r²SCAN run on GaAl2As3 [I-4m2], at 3 GPa finished: lowest q = 0 optical phonon frequency ν_opt (minus sign if imaginary) = 85.97 cm^-1, average lattice thermal conductivity at 300 K = 49.91 W/(m·K), κ_L (⊥ c, 300 K) = 54.03 W/(m·K), κ_l,avg (300 K, no isotope scattering) = 50.49 W/(m·K)
r2SCAN+D3(BJ) run on In3N2 [R-3m, no. 166] finished: volumetric mass density = 8.204 g/cm3, average nearest-neighbor distance = 2.354 Å, unit-cell parameter a = 3.359 Å, c-axis lattice parameter = 23.15 Å, first-shell ⟨d⟩ at the In site = 2.354 Å
r2SCAN+rVV10 run on vacancy-ordered double perovskite Cs2PtCl6 finished: EFG tensor eigenvalue V_zz for Cs = 0.00 ×10²¹ V/m², EFG tensor eigenvalue V_zz for Pt = 0.00 ×10²¹ V/m², EFG tensor eigenvalue V_zz for Cl = 27.3 ×10²¹ V/m², Cl quadrupolar asymmetry parameter η_Q = 0.00, size of the Cl NMR quadrupolar coupling C_Q = 53.9 MHz, highest pure quadrupole resonance frequency of chlorine = 26.9 MHz
HSE06+SOC run on SnTe [Pnma, no. 62], n-type conduction finished: thermoelectric power at 600 K and a carrier density of 1e+18 cm⁻³ = -295 μV K⁻¹, thermoelectric power at 600 K and a carrier density of 1e+19 cm⁻³ = -301 μV K⁻¹, thermoelectric power at 600 K and a carrier density of 1e+20 cm⁻³ = -125 μV K⁻¹, thermoelectric power at 600 K and a carrier density of 1e+21 cm⁻³ = -57 μV K⁻¹
r2SCAN+rVV10 run on Na4CuSc2In3ZrS12 [P2_1/m, no. 11] finished: bulk elastic modulus = 57 GPa
r²SCAN run on SrCa6Mg6 [Immm, no. 71] finished: mean Bader basin volume V_Bader of Sr = 28.5 Å3, mean Bader basin volume V_Bader of Ca = 20.9 Å3, mean Bader basin volume V_Bader of Mg = 47.6 Å3
r2SCAN+rVV10 run on Ag2AuSnSe4 [I-42m, no. 121] finished: plasma energy ħω_p = 2.59 eV, rms electron group velocity at E_F = 3.39 ×10⁵ m/s, electrical resistivity times electron MFP = 27.0 ×10⁻¹⁶ Ω m², min. plasma freq. = 2.54 eV, ħω_p (max) = 2.61 eV, resistivity × MFP along the best axis = 25.8 ×10⁻¹⁶ Ω m²
r²SCAN run on Ca4(CN2)N2 [Pnma, no. 62] finished: stiffness coefficient c11 = 160 GPa, stiffness coefficient c12 = 35.7 GPa, stiffness coefficient c13 = 57.7 GPa, stiffness coefficient c22 = 148 GPa, stiffness coefficient c23 = 43.2 GPa, stiffness coefficient c33 = 84.7 GPa
r2SCAN+SOC run on CuInCr4Se8 [F-43m, no. 216] finished: spin contribution to the magnetization = 0.46 T
r2SCAN+rVV10 run on C10H7Br5O [P-1, no. 2] finished: mean Bader basin volume V_Bader of C = 8.8 Å3, mean Bader basin volume V_Bader of H = 6.7 Å3, mean Bader basin volume V_Bader of O = 14.0 Å3, mean Bader basin volume V_Bader of Br = 34.0 Å3
r2SCAN+U run on spinel ZnFe2O4 [Fd-3m] finished: volume = 10.8 Å³ per atom [measured: volume 10.74 Å³/atom (diffraction)]
HSE06 run on ThS3 [Cmcm, no. 63] finished: calculated minimum direct band gap = 2.66 eV, calculated E_g (with SOC) = 2.62 eV, calculated direct band gap with SOC = 2.67 eV